{"formula": "Cs2KBO3", "sg": "C2", "xc": "r²SCAN", "average net Bader charge per Cs atom [e]": 0.83, "average net Bader charge per K atom [e]": 0.82, "average net Bader charge per B atom [e]": 2.36, "average net Bader charge per O atom [e]": -1.61}
{"formula": "Ra2In2O5", "sg": "Ima2", "case": "N on O's site, site 4b at 0.25 0.65 0.34", "xc": "r2SCAN with HSE06 band edges", "(0/1-) CTL above the VBM [eV]": 1.68, "(0/1-) CTL below the CBM [eV]": 0.21}
{"formula": "NaYPuBr6", "sg": "P-31c", "xc": "r2SCAN+rVV10", "electron DOS effective mass [mₑ]": 2.0, "effective DOS N_c (T = 300 K) [cm⁻³]": 6.8e+19, "energy of the next same-spin conduction band above the lowest conduction band [eV]": 0.00, "separation between E_c↑ and E_c↓ [eV]": 0.23, "m*_DOS,h [mₑ]": 24, "300 K effective density of valence-band states N_V [cm⁻³]": 3e+21}
{"formula": "Ba8Sr8PbTi15O48", "sg": "Imm2", "xc": "r2SCANh", "calculated bandgap energy [eV]": 3.2}
{"formula": "In5Te", "sg": "Cmmm", "xc": "r²SCAN", "bare plasma frequency ω_pl [eV]": 4.98, "Fermi-surface rms average of v_F [×10⁵ m/s]": 8.57, "product of resistivity and mean free path [×10⁻¹⁶ Ω m²]": 17.8, "minimum plasma energy ħω_p [eV]": 4.57, "plasma frequency along the direction where it is highest [eV]": 5.23, "figure of merit ρλ along the optimal transport axis [×10⁻¹⁶ Ω m²]": 16.4}
{"formula": "La2OS2", "sg": "P4/nmm", "xc": "vdW-DF-C09", "volume [A^3/atom]": 23}
{"formula": "clinoenstatite-type MgGeO3", "xc": "HSE06", "calculated lowest direct bandgap [eV]": 4.73, "experiment": "MgGeO3 (Pbca): optical gap 5.68 eV (polycrystal, 295 K, diffuse reflectance)"}
{"formula": "amorphous Al40O60", "case": "C_Al defect, mean over sites, Fermi level at the valence band's top, against graphite and fcc Al", "xc": "r²SCAN", "remark": "the same calculation in HSE06 failed its lab check; a learned potential made the glass", "E_f (q = +1) [eV]": 5.05, "E_f (q = 0) [eV]": 8.08, "E_f (q = -1) [eV]": 10.41}
{"formula": "Ba3Al2P4", "sg": "Pnma", "xc": "r²SCAN", "volume [A^3/atom]": 27}
{"formula": "BaSi2", "sg": "P6/mmm", "xc": "LDA", "volume [A^3/atom]": 24, "experiment": "volume 26.87 Å³/atom (diffraction)"}
{"formula": "InSnSe2", "sg": "R-3m", "xc": "r2SCAN+rVV10", "real part of the relative permittivity at 633 nm": 14, "optical dielectric constant (imaginary part, 633 nm)": 18}
{"formula": "CoPt3O8", "sg": "R-3m", "xc": "r2SCAN + SOC", "MAE/V [MJ/m³]": 0.60, "MAE [meV per magnetic atom]": 0.51}
{"formula": "BaMgSi", "sg": "Pnma", "case": "(101) slab, Ba-terminated, with BaSi beneath, from the bulk band edges", "xc": "r²SCAN", "surface electron affinity χ [eV]": 1.9}
{"formula": "TaVB3", "sg": "Cmcm", "case": "(010) slab, V-terminated, with B beneath", "xc": "r²SCAN", "Δz of surface V (positive away from the slab center) [Å]": -0.07}
{"formula": "ZnNiSnO(PO4)2", "sg": "Pnma", "xc": "r2SCAN+U", "average net Bader charge per Zn atom [e]": 1.44, "average net Bader charge per Ni atom [e]": 1.40, "average net Bader charge per Sn atom [e]": 2.69, "average net Bader charge per P atom [e]": 3.89, "average net Bader charge per O atom [e]": -1.48}
{"formula": "ScSnTe", "sg": "P4/nmm", "case": "-0.5% biaxial strain in the (001) plane", "xc": "PBEsol", "remark": "without LO-TO splitting", "maximum zone-center phonon frequency (no LO-TO splitting) [cm⁻¹]": 200}
{"formula": "Nb3Sb(PO4)6", "sg": "Pc", "xc": "r²SCAN", "occupation n_3p per P atom": 1.0, "occupied P 3p band center relative to the valence band maximum [eV]": -6.45, "occupation n_2p per O atom": 5.0, "occupied O 2p band center relative to the valence band maximum [eV]": -4.25}
{"formula": "RbK2H3", "sg": "Immm", "xc": "r²SCAN", "energy above the hull (EAH) [meV atom⁻¹]": 5, "cohesive energy E_c [eV per atom]": 1.85, "theoretical density [g cm⁻³]": 1.91}
{"formula": "Y3Mg3IrCuAl", "sg": "P-6", "xc": "r²SCAN", "C11 [GPa]": 92.3, "C12 [GPa]": 40.7, "C13 [GPa]": 59.7, "C33 [GPa]": 98.5, "C44 [GPa]": 48.4}
{"formula": "Sr2BeO3", "sg": "Cmce", "xc": "r²SCAN", "m_e* [mₑ]": 0.65}
{"formula": "Pd6GaSn2", "sg": "P-62m", "xc": "r²SCAN", "Im ε_inter at ħω = 3 eV": 9.0, "Im ε_inter at ħω = 5 eV": 7.0}
{"formula": "Ti5Ta2Nb2", "sg": "P-1", "xc": "r²SCAN", "shear elastic modulus [GPa]": 34.8, "elastic modulus (E) [GPa]": 96.1, "Poisson's ratio": 0.38, "theoretical density [g cm⁻³]": 8.25, "modulus of hydrostatic compression [GPa]": 134, "universal anisotropy index (5G_V/G_R + K_V/K_R − 6)": 0.43}
{"formula": "GeF2(011) [P212121]/RbHgF3(100) [Pm-3m] heterointerface", "xc": "r2SCAN+rVV10 with HSE06 band edges", "VBO (GeF2 relative to RbHgF3) [eV]": -0.43, "CBO (GeF2 relative to RbHgF3) [eV]": 2.48}
{"formula": "SrNiC2", "sg": "Amm2", "xc": "r²SCAN", "first moment of the normalized strontium partial phonon density of states [cm⁻¹]": 137, "first moment of the normalized nickel partial phonon density of states [cm⁻¹]": 209, "first moment of the normalized carbon partial phonon density of states [cm⁻¹]": 605}
{"formula": "AlTaO4", "sg": "I41md", "xc": "r²SCAN", "shear elastic modulus [GPa]": 129, "elastic modulus (E) [GPa]": 328}
{"formula": "ScV(PO4)2", "sg": "C2/m", "case": "at 600 K", "xc": "r2SCAN+U", "κ_lat (a axis) [W/(m K)]": 4.9, "lattice contribution to the b-axis thermal conductivity [W/(m K)]": 7.6, "κ_L along c [W/(m K)]": 5.6}
{"formula": "Sr2ZnCoO4", "sg": "Pmc21", "xc": "r2SCAN+U", "largest atomic magnetic moment [μB]": 2.45, "J_s [T]": 0.00, "energy advantage of parallel spin alignment over the best alternative arrangement [meV per magnetic atom]": -63}
{"formula": "Mn2TiF8", "sg": "C2/m", "xc": "r2SCAN+U", "C11 [GPa]": 171, "C12 [GPa]": 27.5, "C13 [GPa]": 64.6, "C22 [GPa]": 167, "C23 [GPa]": 44.7, "C33 [GPa]": 116}
{"formula": "Bi3AsS6", "sg": "Cmc21", "case": "(110) slab, S-terminated, with Bi beneath, from the bulk band edges", "xc": "HSE06", "surface IP [eV]": 5.9}
{"formula": "Pt4In3Al", "sg": "I4/mmm", "xc": "PBEsol", "volume [A^3/atom]": 17}
{"formula": "PtSe2", "sg": "R-3m", "case": "(0001) slab", "xc": "r2SCAN+rVV10", "γ_surf [J m-2]": 0.2}
{"formula": "KBrF6", "sg": "R-3m", "xc": "r²SCAN", "remark": "has imaginary modes", "electronic dielectric constant": 2.39, "refractive index": 1.55, "birefringence Δn": 0.040, "sub-bandgap reflectance": 0.046, "electronic polarizability [Å³ per formula unit]": 9.13, "highest infrared-active longitudinal optical mode frequency [cm⁻¹]": 605}